Fr2TlVF6 in R-3m was studied in r2SCAN+SOC, where its spin magnetisation equals 0.12 T. Ca2RhSn6 in Amm2 was studied in r²SCAN, where its width of hyperbolic range equals 0.00 eV and its mean interband ε2 from 800 to 2500 nm equals 36. Within r²SCAN, 3C-SiC(001) covered by Mo2B is found to have an interface energy of 2.54 J/m². LaPtAlO6 in P312 (-3% biaxial strain in the (10-10) plane) was studied in r²SCAN, where its lattice constant c equals 5.057 Å, its density equals 6.735 g/cm³, its mean distance to the nearest neighbour equals 1.944 Å, its shortest distance from La to its first shell of neighbours equals 2.365 Å, its longest distance from La to its first shell of neighbours equals 2.432 Å and its strain normal to the (10-10) plane equals 2.965 %. TiNb3O2Cl7 in C2/c was studied in HSE06, where its sizes of the largest moments within atomic spheres (Ti) equals 0.71 μB. PtN2Se2 in C2/m was studied in r2SCAN+rVV10, where its rms displacement at 298 K (Se, a) equals 0.082 Å, its rms displacement at 298 K (Se, b) equals 0.082 Å and its rms displacement at 298 K (Se, c) equals 0.094 Å. tetragonal NbP(101) on a trigonal MgAl2C2(0001) substrate was studied in r2SCAN+rVV10, where its shortest distance across equals 2.00 Å and its interface dipole equals 1.21 eV. SbS in P-3m1 (-0.5% biaxial strain in the (0001) plane) was studied in r2SCAN+D3(BJ), where its volume equals 26 Å³/atom. Within r2SCAN+U, RbLiNpBr5 in C2/c is found to have a formation energy of -1.9 eV/atom. Na2TlBO3 in Pmmn was studied in r2SCAN shifted to the HSE06 gap, where its refractive index at long wavelengths equals 1.92, its electronic permittivity equals 3.69, its refractive index at 589 nm equals 1.99, its birefringence at long wavelengths equals 0.054, its birefringence at 589 nm equals 0.067 and its Abbe number equals 19. thortveitite (Sc2Si2O7) in C2/m (-2.4% biaxial strain in the (001) plane) was studied in r²SCAN, where its energy relative to the unstrained cell equals 10.77 meV/atom and its mean in-plane stress, positive in tension equals -6.362 GPa. Within HSE06, U3O8 in Cmcm is found to have a computed band gap of 2.9 eV. In the lab, U3O8 (Amm2) shows a band gap of 1.89 eV (film, UV-vis spectroscopy). Within r²SCAN, Y6GaSi2 in Immm is found to have a volume of 26 Å³/atom. SrNb2O4 in Pbcm was studied in G0W0@r2SCAN, where its computed band gap by G0W0 equals 1.89 eV. The (11-20) surface plane of Ti2NbMoC4 in R-3m (7.7 Å film) was studied in r2SCAN+SOC, where its density of states within about 0.2 eV of the Fermi level equals 0.407 states/eV per atom. Within PET-OMat-S (machine-learned potential), Fe2Zn3 in P-3m1 (remark: without LO-TO splitting) is found to have a highest zone-center phonon of 277 cm-1. Within r2SCAN+rVV10, Ba2IrN in I-42d is found to have an absorption of a small sphere in water (400 to 700 nm) of 26 μm²/μm³ and an absorption of a small sphere in water (700 to 1350 nm) of 11 μm²/μm³. Within HSE06, the (100) surface plane of B1 PbTe (terminated by PbTe over PbTe, from the bulk band edges) is found to have a surface ionization energy of 4.9 eV. Experiment gives PbTe (Fm-3m) a surface ionisation energy of 4.9 eV (photoemission threshold). The (010) surface plane of HfSi in Cmcm (terminated by Si over Hf) was studied in r²SCAN, where its work function equals 4.5 eV. Hf2In2C in R-3m was studied in MS-B86bl, where its computed band gap equals 0.0 eV. Within HSE06, a nearest-neighbor Ca_Ga–Hf_Ga pair in monoclinic Ga2O3 is found to have a binding energy (positive if they attract) (Fermi level at the host's own trapped hole's level) of 0.07 eV, a binding energy (positive if they attract) (Fermi level at mid-gap) of 0.55 eV, a binding energy (positive if they attract) (Fermi level at the conduction band's bottom) of 0.55 eV and a binding energy (positive if they attract) (between neutral defects) of 3.97 eV. Within r2SCAN+SOC, the (100) surface plane of TaMo in P4/nmm (8.0 Å film) is found to have a work function of 3.9 eV. CuZn2AlSe4 in I-42m was studied in r²SCAN, where its mean phonon frequency (Cu) equals 116 cm-1, its mean phonon frequency (Zn) equals 145 cm-1, its mean phonon frequency (Al) equals 312 cm-1 and its mean phonon frequency (Se) equals 162 cm-1. Within r2SCAN+rVV10, PtGeSe4 in C2/m is found to have an electron effective mass of 0.66 m_e.